PtZrS3Se (space group P3m1), Cl_S center (site 3 of 3), site fraction 1/12
functional: r2SCAN+D3(BJ)
lattice constant a: 3.628 Å
lattice constant c: 11.29 Å
mean distance from the doped site to its 3 nearest neighbours: 2.670 Å
change in volume per atom: 0.153 %

Co3Cu3Al2 (space group Amm2), +1.5% biaxial strain in the (001) plane
functional: PBEsol
lattice constant a: 4.155 Å
lattice constant b: 5.113 Å
lattice constant c: 8.665 Å
density: 7.602 g/cm³
mean distance to the nearest neighbour: 2.486 Å
shortest distance from Al to its first shell of neighbours: 2.490 Å

BeCd2Zn2Te5 (beryllium cadmium zinc telluride) (space group Imm2)
functional: r2SCAN
lattice constant a: 4.352 Å
lattice constant b: 4.352 Å
lattice constant c: 31.50 Å
density: 5.581 g/cm³
mean distance to the nearest neighbour: 2.644 Å

Pt2Pb5 intermetallic (space group R-3m)
functional: r2SCAN
lattice constant a: 4.742 Å
lattice constant c: 29.09 Å
density: 12.54 g/cm³
mean distance to the nearest neighbour: 2.916 Å

V5S8 (space group C2/m), +1% biaxial strain in the (100) plane
functional: r2SCAN
lattice constant a: 11.30 Å
lattice constant b: 6.996 Å
lattice constant c: 8.084 Å
density: 3.675 g/cm³
mean distance to the nearest neighbour: 2.372 Å
shortest distance from S to its first shell of neighbours: 2.292 Å
expt.: V5S8 (C2/m): b = 6.65 Å (powder X-ray diffraction, on the paper's own axes); unstrained V5S8 (C2/m): density 3.9 g/cm³ (single crystal, F2/m setting, measured density)

Zn4SSe3 (space group Amm2), -0.5% uniaxial strain along [010]
functional: r2SCAN
lattice constant a: 3.958 Å
lattice constant b: 7.874 Å
lattice constant c: 11.22 Å
density: 5.038 g/cm³
mean distance to the nearest neighbour: 2.392 Å
shortest distance from S to its first shell of neighbours: 2.350 Å

yttrium gallium garnet (Ga5Y3O12)
functional: LDA
lattice constant a: 12.136 Å
expt.: a = 12.27 Å (garnet)

GaCr2C MAX phase, Zr_Ga center, 25% Zr doping
functional: r2SCAN
lattice constant a: 2.866 Å
lattice constant c: 12.75 Å
mean distance from the doped site to its 12 nearest neighbours: 2.918 Å
change in volume per atom: 4.181 %

Sr2RhPtN (strontium rhodium platinum nitride) (space group P4/mmm), C_N center, site fraction 1/6
functional: r2SCAN
lattice constant a: 5.346 Å
lattice constant c: 3.751 Å
mean distance from the doped site to its 2 nearest neighbours: 1.840 Å
change in volume per atom: 0.607 %

Zr4TiIn5 (space group P4/mmm)
functional: r2SCAN
lattice constant a: 3.113 Å
lattice constant c: 22.01 Å
density: 7.683 g/cm³
mean distance to the nearest neighbour: 3.078 Å
shortest distance between two atoms: 2.995 Å

Cu3AuSn6 intermetallic (space group R-3m), -3% axial strain in the [0001] direction
functional: r2SCAN
lattice constant a: 4.451 Å
lattice constant c: 37.30 Å
density: 8.564 g/cm³
mean distance to the nearest neighbour: 2.699 Å
shortest distance from Au to its first shell of neighbours: 2.598 Å
longest distance from Au to its first shell of neighbours: 2.897 Å

Mg2Pd3Sb (magnesium palladium antimonide) (space group P-3m1), (0001) plane strained biaxially by +2.4%
functional: r2SCAN
lattice constant a: 4.655 Å
lattice constant c: 5.467 Å
density: 7.923 g/cm³
mean distance to the nearest neighbour: 2.715 Å
shortest distance from Mg to its first shell of neighbours: 2.706 Å
longest distance from Mg to its first shell of neighbours: 3.266 Å